Computed values

[PBEsol+DMFT at 600 K with a fixed double counting] cubic Ti3SnH in Pm-3m, #221, double counting: fixed, kelvin: 600: magnetic ions' share of the states at the poorer edge of the gap by DMFT, taken as 0 if there is no gap or a wide band sets it = 0.0 %, electronic heat capacity coefficient by DMFT = 22.5 mJ/(mol K²)
[PBEsol+DMFT at 600 K with a fixed double counting] tetragonal RbNi2Se2 in I4/mmm, #139, double counting: fixed, kelvin: 600: magnetic ions' share of the states at the poorer edge of the gap by DMFT, taken as 0 if there is no gap or a wide band sets it = 0.0 %, electronic heat capacity coefficient by DMFT = 29.0 mJ/(mol K²)
[PBEsol+DMFT at 600 K] tetragonal BaLa2Ti2O7 in I4/mmm, #139, double counting: following, kelvin: 600: magnetic ions' share of the states at the poorer edge of the gap by DMFT, taken as 0 if there is no gap or a wide band sets it = 0.0 %, electronic heat capacity coefficient by DMFT = 24 mJ/(mol K²)
[PBEsol+DMFT at 600 K] perovskite LaNiO3 in R-3c, #167: magnetic ions' share of the states at the poorer edge of the gap by DMFT, taken as 0 if there is no gap or a wide band sets it = 0.0 %, electronic heat capacity coefficient by DMFT = 11.5 mJ/(mol K²); vs expt.: Sommerfeld coefficient 11.7 mJ/(mol K²) (on a single crystal)
[PBEsol+DMFT at 600 K] 2H-barium cobaltite (BaCoO3) in P63/mmc, #194, double counting: following, kelvin: 600: magnetic ions' share of the states at the poorer edge of the gap by DMFT, taken as 0 if there is no gap or a wide band sets it = 0.0 %, electronic heat capacity coefficient by DMFT = 50.5 mJ/(mol K²)
[PBEsol+DMFT at 600 K with a fixed double counting] tetragonal Ti5Sn2Si in I4/mcm, #140, double counting: fixed, kelvin: 600: magnetic ions' share of the states at the poorer edge of the gap by DMFT, taken as 0 if there is no gap or a wide band sets it = 0.0 %, electronic heat capacity coefficient by DMFT = 16.8 mJ/(mol K²)
[PBEsol+DMFT at 600 K with a fixed double counting] hexagonal CaLaNi2Sb2 in P63/mmc, #194: magnetic ions' share of the states at the poorer edge of the gap by DMFT, taken as 0 if there is no gap or a wide band sets it = 0.0 %, electronic heat capacity coefficient by DMFT = 8.4 mJ/(mol K²)
[PBEsol+DMFT at 600 K] rhombohedral LiTcO3 in R3c, #161, double counting: following, kelvin: 600: magnetic ions' share of the states at the poorer edge of the gap by DMFT, taken as 0 if there is no gap or a wide band sets it = 0.0 %, electronic heat capacity coefficient by DMFT = 13.5 mJ/(mol K²)
[PBEsol+DMFT at 600 K with a fixed double counting] cubic NiCo2S4 (nickel cobalt sulfide) in Fd-3m, #227, double counting: fixed, kelvin: 600: magnetic ions' share of the states at the poorer edge of the gap by DMFT, taken as 0 if there is no gap or a wide band sets it = 0.0 %, electronic heat capacity coefficient by DMFT = 9.8 mJ/(mol K²)
[PBEsol+DMFT at 600 K with a fixed double counting] beta-TiFeH in Pmma, #51, double counting: fixed, kelvin: 600: magnetic ions' share of the states at the poorer edge of the gap by DMFT, taken as 0 if there is no gap or a wide band sets it = 0.0 %, electronic heat capacity coefficient by DMFT = 9.6 mJ/(mol K²)
[PBEsol+DMFT at 600 K] tetragonal BaLaTiO4 in P4/nmm, #129, double counting: following, kelvin: 600: magnetic ions' share of the states at the poorer edge of the gap by DMFT, taken as 0 if there is no gap or a wide band sets it = 0.0 %, electronic heat capacity coefficient by DMFT = 25.9 mJ/(mol K²)
[PBEsol+DMFT at 600 K] spinel LiRh2O4, double counting: following, kelvin: 600: magnetic ions' share of the states at the poorer edge of the gap by DMFT, taken as 0 if there is no gap or a wide band sets it = 0.0 %, electronic heat capacity coefficient by DMFT = 29.4 mJ/(mol K²)
[PBEsol+DMFT at 600 K] cubic CaCu3Co4O12 in Im-3, #204, double counting: following, kelvin: 600: magnetic ions' share of the states at the poorer edge of the gap by DMFT, taken as 0 if there is no gap or a wide band sets it = 0.0 %, electronic heat capacity coefficient by DMFT = 74 mJ/(mol K²)
[PBEsol+DMFT at 600 K] orthorhombic CaYRh2O6 in Amm2, #38, double counting: following, kelvin: 600: magnetic ions' share of the states at the poorer edge of the gap by DMFT, taken as 0 if there is no gap or a wide band sets it = 0.0 %, electronic heat capacity coefficient by DMFT = 17 mJ/(mol K²)
[PBEsol+DMFT at 600 K with a fixed double counting] monoclinic CoFeS4 in P21/c, #14, double counting: fixed, kelvin: 600: magnetic ions' share of the states at the poorer edge of the gap by DMFT, taken as 0 if there is no gap or a wide band sets it = 0.0 %, electronic heat capacity coefficient by DMFT = 30.6 mJ/(mol K²)
[PBEsol+DMFT at 600 K] tetragonal NaSrTc2O6 in I-42m, #121, double counting: following, kelvin: 600: magnetic ions' share of the states at the poorer edge of the gap by DMFT, taken as 0 if there is no gap or a wide band sets it = 0.0 %, electronic heat capacity coefficient by DMFT = 35 mJ/(mol K²)
[PBEsol+DMFT at 600 K with a fixed double counting] trigonal V2C (divanadium carbide) in P-3m1, #164, double counting: fixed, kelvin: 600: magnetic ions' share of the states at the poorer edge of the gap by DMFT, taken as 0 if there is no gap or a wide band sets it = 0.0 %, electronic heat capacity coefficient by DMFT = 3.3 mJ/(mol K²); vs expt.: VC0.5 (alloy, orthorhombic, Pbcn): Sommerfeld coefficient 2.27 mJ/(mol K²)
[PBEsol+DMFT at 600 K] cubic ZnCo4O8 in F-43m, #216, double counting: following, kelvin: 600: magnetic ions' share of the states at the poorer edge of the gap by DMFT, taken as 0 if there is no gap or a wide band sets it = 0.0 %, electronic heat capacity coefficient by DMFT = 82 mJ/(mol K²)
[PBEsol+DMFT at 600 K] layered perovskite distrontium ruthenate (Sr2RuO4) in I4/mmm, #139, double counting: following, kelvin: 600: magnetic ions' share of the states at the poorer edge of the gap by DMFT, taken as 0 if there is no gap or a wide band sets it = 0.0 %, electronic heat capacity coefficient by DMFT = 21.0 mJ/(mol K²); vs expt.: Sr2RuO4 (K2NiF4-type, I4/mmm): Sommerfeld coefficient 38.99 mJ/(mol K²) (specific heat)
[PBEsol+DMFT at 600 K] rhombohedral MgTi2O4 in R3m, #160, double counting: following, kelvin: 600: magnetic ions' share of the states at the poorer edge of the gap by DMFT, taken as 0 if there is no gap or a wide band sets it = 0.0 %, electronic heat capacity coefficient by DMFT = 22.4 mJ/(mol K²)
[PBEsol+DMFT at 600 K] perovskite CaMoO3, double counting: following, kelvin: 600: magnetic ions' share of the states at the poorer edge of the gap by DMFT, taken as 0 if there is no gap or a wide band sets it = 0.0 %, electronic heat capacity coefficient by DMFT = 15.5 mJ/(mol K²)
[PBEsol+DMFT at 600 K] Lu2Rh2O7 in Fd-3m, double counting: following, kelvin: 600: magnetic ions' share of the states at the poorer edge of the gap by DMFT, taken as 0 if there is no gap or a wide band sets it = 0.0 %, electronic heat capacity coefficient by DMFT = 85 mJ/(mol K²)
[PBEsol+DMFT at 600 K] tetragonal RbCo4O8 in I4/m, #87, double counting: following, kelvin: 600: magnetic ions' share of the states at the poorer edge of the gap by DMFT, taken as 0 if there is no gap or a wide band sets it = 0.0 %, electronic heat capacity coefficient by DMFT = 98 mJ/(mol K²)
[PBEsol+DMFT at 600 K] Ca2Rh3O8 in R-3m, double counting: following, kelvin: 600: magnetic ions' share of the states at the poorer edge of the gap by DMFT, taken as 0 if there is no gap or a wide band sets it = 0.0 %, electronic heat capacity coefficient by DMFT = 38 mJ/(mol K²)
[PBEsol+DMFT at 600 K] SrLaTiO4 in Cmcm, double counting: following, kelvin: 600: magnetic ions' share of the states at the poorer edge of the gap by DMFT, taken as 0 if there is no gap or a wide band sets it = 0.0 %, electronic heat capacity coefficient by DMFT = 25.9 mJ/(mol K²)
[PBEsol+DMFT at 600 K] orthorhombic CaYRu2O6 in Amm2, #38, double counting: following, kelvin: 600: magnetic ions' share of the states at the poorer edge of the gap by DMFT, taken as 0 if there is no gap or a wide band sets it = 0.0 %, electronic heat capacity coefficient by DMFT = 54 mJ/(mol K²)
[PBEsol+DMFT at 600 K] tetragonal SrLaNiO4 in I4mm, #107, double counting: following, kelvin: 600: magnetic ions' share of the states at the poorer edge of the gap by DMFT, taken as 0 if there is no gap or a wide band sets it = 0.0 %, electronic heat capacity coefficient by DMFT = 7.7 mJ/(mol K²)
[PBEsol+DMFT at 600 K with a fixed double counting] cubic CoTi2S4 in Fd-3m, #227, double counting: fixed, kelvin: 600: magnetic ions' share of the states at the poorer edge of the gap by DMFT, taken as 0 if there is no gap or a wide band sets it = 0.0 %, electronic heat capacity coefficient by DMFT = 124.6 mJ/(mol K²)
[PBEsol+DMFT at 600 K with a fixed double counting] hexagonal Ti3Se4 in P63/m, #176: magnetic ions' share of the states at the poorer edge of the gap by DMFT, taken as 0 if there is no gap or a wide band sets it = 0.0 %, electronic heat capacity coefficient by DMFT = 8.4 mJ/(mol K²)
[PBEsol+DMFT at 600 K] Ruddlesden–Popper Sr4V3O10: magnetic ions' share of the states at the poorer edge of the gap by DMFT, taken as 0 if there is no gap or a wide band sets it = 0.0 %, electronic heat capacity coefficient by DMFT = 61 mJ/(mol K²)
[PBEsol+DMFT at 600 K] LiRuO2 in Pnnm: magnetic ions' share of the states at the poorer edge of the gap by DMFT, taken as 0 if there is no gap or a wide band sets it = 0.0 %, electronic heat capacity coefficient by DMFT = 8.4 mJ/(mol K²)
[PBEsol+DMFT at 600 K with a fixed double counting] spinel NiRh2S4: magnetic ions' share of the states at the poorer edge of the gap by DMFT, taken as 0 if there is no gap or a wide band sets it = 0.0 %, electronic heat capacity coefficient by DMFT = 11.2 mJ/(mol K²)